Q: What does r²SCAN give for FeTaO4 in P2/c?
A: The net moment is 0.0 μB per atom.

Q: What does r2SCAN+rVV10 give for Na₂USnTe₄ in P2/m?
A: The net moment is 0.2 μB per atom.

Task: estimate the HISS result for the (10-10) face of CsVMo₂O₈ in P-3m1 (t_film = 4.9 Å).
Answer: net moment 0.2 μB per atom

Task: estimate the r2SCAN+rVV10 result for AgMnSnTe₃ in P2₁/m.
Answer: net moment 0.7 μB per atom

Q: What does r²SCAN give for Fe₅Co₂ in P-1?
A: The net moment is 2.4 μB per atom.

Task: estimate the r²SCAN result for YScZrO₅ in P31m.
Answer: net moment 0.0 μB per atom

Task: estimate the r²SCAN result for MnCo₄Al₃ in Pmmm.
Answer: net moment 0.6 μB per atom

Task: estimate the r2SCAN+U+rVV10 result for CsCoRhCl₆ in C2.
Answer: net moment 0.3 μB per atom

Task: estimate the HSE result for Ba₃SrNi₂Sb₂O₁₂ in P-4m2 (constrained to the Ba₃SrNi₂Bi₂O₁₂ lattice).
Answer: net moment 0.1 μB per atom

Task: estimate the rSCAN result for cubic BaFeO₃ (under 6 GPa pressure).
Answer: net moment 0.8 μB per atom
Experiment gives BaFeO3 (cubic perovskite, Pm-3m) at ambient pressure a saturation moment per atom of 0.7 μB (powder, in a saturating field, magnetisation).

Q: What does r²SCAN give for ZrTi₇Co₅ in Imm2?
A: The net moment is 0.0 μB per atom.

Task: estimate the r²SCAN result for MnFeNi₆ in P-6m2.
Answer: net moment 1.4 μB per atom